When hexagonal molybdenum phosphide (MoP) in P6̄m2 is calculated with DFT (PBEsol), the mean linear thermal expansion coefficient at 300 K is 5.212 10⁻⁶/K, the mean Grüneisen parameter at 300 K is 1.464, the heat capacity at constant pressure at 300 K is 42.76 J/(mol K) and the entropy at 298.15 K is 41.04 J/(mol K).

In experiments on CrSb2 (Pnnm), the standard entropy is 115 J/(mol K) (298.15 K, adiabatic calorimetry from 5 K). We ran DFT (r2SCAN) on CrSb2 in Pnnm and found that its vibrational entropy (50 K) is 13.8 J/(mol K), its vibrational entropy (100 K) is 41.1 J/(mol K), its vibrational entropy (200 K) is 83.1 J/(mol K), its vibrational entropy (298 K) is 111.0 J/(mol K), its vibrational entropy (600 K) is 162.0 J/(mol K) and its vibrational entropy (1000 K) is 199.8 J/(mol K).

We ran DFT (r2SCAN) on orthorhombic Pt₂GaCrO₈ in Cmmm and found that its energy above hull is 25 meV/atom, its cohesive energy is 4.65 eV/atom, its states at Fermi level is 0.30 per eV per atom, its unenhanced Sommerfeld coefficient is 8.4 mJ/(mol K²), its density is 8.63 g/cm³ and its formation energy with spin-orbit coupling is -1.298 eV/atom.

When triclinic Ag₅Br₅Cl₂ in P1̄ is calculated with r2SCAN+rVV10, the energy above hull is 25 meV/atom, the cohesive energy is 2.60 eV/atom, the states at Fermi level is 0.40 per eV per atom, the unenhanced Sommerfeld coefficient is 11.4 mJ/(mol K²) and the density is 5.72 g/cm³.

When tetragonal Ti₅S₄ in I4/m is calculated with PBEsol+DMFT, the electronic heat capacity coefficient γ is 20.781 mJ/(mol K²).

When tetragonal Mg₂Pd₉Te in P4/mmm is calculated with DFT (r2SCAN), the energy above hull is 53 meV/atom, the cohesive energy is 3.93 eV/atom, the states at Fermi level is 0.84 per eV per atom, the unenhanced Sommerfeld coefficient is 23.6 mJ/(mol K²), the density is 10.02 g/cm³ and the formation energy with spin-orbit coupling is -0.375 eV/atom.

We ran DFT (r2SCAN) on tetragonal Sc₄MnRu₃ in I4/mmm and found that its energy above hull is 0.0 meV/atom, its cohesive energy is 5.29 eV/atom, its states at Fermi level is 0.55 per eV per atom, its unenhanced Sommerfeld coefficient is 10.40 mJ/(mol K²) and its density is 6.62 g/cm³.

We ran r2SCAN+rVV10 on a-(ZrO₂)₀.₆₆₇(Ta₂O₅)₀.₁₈₇(Nb₂O₅)₀.₁₄₇ (remark: a learned potential made the glass) and found that its vibrational entropy at 300 K is 2.32 k_B per atom and its zero-point energy is 70.5 meV/atom.

When hexagonal Cr₃Al₉Si in P6₃/mmc is calculated with DFT (r2SCAN), the energy above hull is 45 meV/atom, the cohesive energy is 3.79 eV/atom, the states at Fermi level is 0.34 per eV per atom, the unenhanced Sommerfeld coefficient is 10.4 mJ/(mol K²) and the density is 3.72 g/cm³.

When hexagonal Sc₃RhPdPtGa₃ in P6̄ is calculated with DFT (r2SCAN), the energy above hull is 10 meV/atom, the cohesive energy is 4.97 eV/atom, the states at Fermi level is 0.68 per eV per atom, the unenhanced Sommerfeld coefficient is 14.40 mJ/(mol K²), the density is 8.14 g/cm³ and the formation energy with spin-orbit coupling is -0.992 eV/atom.

We ran DFT (r2SCAN) on tetragonal Y₂Ni₃AgGe₄ in P4̄m2 and found that its energy above hull is 46 meV/atom, its cohesive energy is 4.67 eV/atom, its states at Fermi level is 0.41 per eV per atom, its unenhanced Sommerfeld coefficient is 9.8 mJ/(mol K²) and its density is 7.51 g/cm³.

We ran DFT (r2SCAN) on trigonal Sr₂Cu₄AlSi in P3̄m1 and found that its energy above hull is 8 meV/atom, its cohesive energy is 3.71 eV/atom, its states at Fermi level is 0.34 per eV per atom, its unenhanced Sommerfeld coefficient is 6.32 mJ/(mol K²) and its density is 4.95 g/cm³.

When rhombohedral Li₄AmSb₂ in R3̄m is calculated with DFT (r2SCAN), the energy above hull is 13 meV/atom, the cohesive energy is 2.79 eV/atom, the states at Fermi level is 0.12 per eV per atom, the unenhanced Sommerfeld coefficient is 1.96 mJ/(mol K²), the density is 5.49 g/cm³ and the formation energy with spin-orbit coupling is -0.819 eV/atom.

We ran PBEsol+DMFT on Sc3Fe2RuSi3 in Amm2 (-3.6% biaxial strain in the (001) plane) and found that its electronic heat capacity coefficient γ is 15.192 mJ/(mol K²).

We ran DFT (r2SCAN) on monoclinic Sc₆CN₂ in C2/m and found that its energy above hull is 22 meV/atom, its cohesive energy is 5.75 eV/atom, its states at Fermi level is 0.54 per eV per atom, its unenhanced Sommerfeld coefficient is 11.43 mJ/(mol K²) and its density is 3.47 g/cm³.

When Ba2LaAsO6 in Fm-3m is calculated with PBEsol, harmonic, the ratio of the lowest phonon gap's upper edge to its lower (1 if there is no gap) by PBEsol is 1.28, the zero-point energy by PBEsol is 53.9 meV per atom, the vibrational entropy at 298 K by PBEsol is 257 J/(mol K) and the frequency of the octahedra's tilt (negative if imaginary) by PBEsol is 33 cm⁻¹.

We ran DFT (r2SCAN) on tetragonal Y₄GeAs₂ in I4̄2d and found that its energy above hull is 85 meV/atom, its cohesive energy is 5.03 eV/atom, its states at Fermi level is 0.55 per eV per atom, its unenhanced Sommerfeld coefficient is 9.03 mJ/(mol K²) and its density is 5.70 g/cm³.

We ran PET-MAD, harmonic, on a structure that the potential relaxed and DFT didn't on orthorhombic Ba₂PF in Pnma and found that its ratio of the lowest phonon gap's upper edge to its lower (1 if there is no gap) by a learned potential is 1, its zero-point energy by a learned potential is 25.3 meV per atom and its vibrational entropy at 298 K by a learned potential is 158.8 J/(mol K).

We ran DFT (r2SCAN) on tetragonal PtIn₅ in I4/mcm and found that its energy above hull is 39 meV/atom, its cohesive energy is 3.22 eV/atom, its states at Fermi level is 0.19 per eV per atom, its unenhanced Sommerfeld coefficient is 2.64 mJ/(mol K²), its density is 9.20 g/cm³ and its formation energy with spin-orbit coupling is -0.263 eV/atom.

We ran DFT (r2SCAN) on orthorhombic CaLaPtAg in Amm2 and found that its energy above hull is 40 meV/atom, its cohesive energy is 4.39 eV/atom, its states at Fermi level is 0.67 per eV per atom, its unenhanced Sommerfeld coefficient is 6.32 mJ/(mol K²), its density is 7.77 g/cm³ and its formation energy with spin-orbit coupling is -0.728 eV/atom.

When the (100) surface of CaRuAsF in P4/nmm (8.1 Å film) is calculated with PBEsol+DMFT, the electronic heat capacity coefficient γ is 4.616 mJ/(mol K²).

We ran PBEsol+DMFT on tetragonal TiFe₂Ga in P4/mmm and found that its electronic heat capacity coefficient γ is 14.856 mJ/(mol K²).

When rhombohedral YMn₂Zn in R3m is calculated with PBEsol+DMFT, the electronic heat capacity coefficient γ is 13.024 mJ/(mol K²).

When orthorhombic NbPd₂ in Immm is calculated with PBEsol+DMFT, the electronic heat capacity coefficient γ is 4.521 mJ/(mol K²).